Nb3Si (P42/n, 32 atoms per cell, diffraction) by measurement -> cell volume 542.4 Å³, or 16.95 Å³ per atom
Ho (hcp (A3), P63/mmc, 2 atoms per cell) by measurement -> cell volume 61.79 Å³, or 30.90 Å³ per atom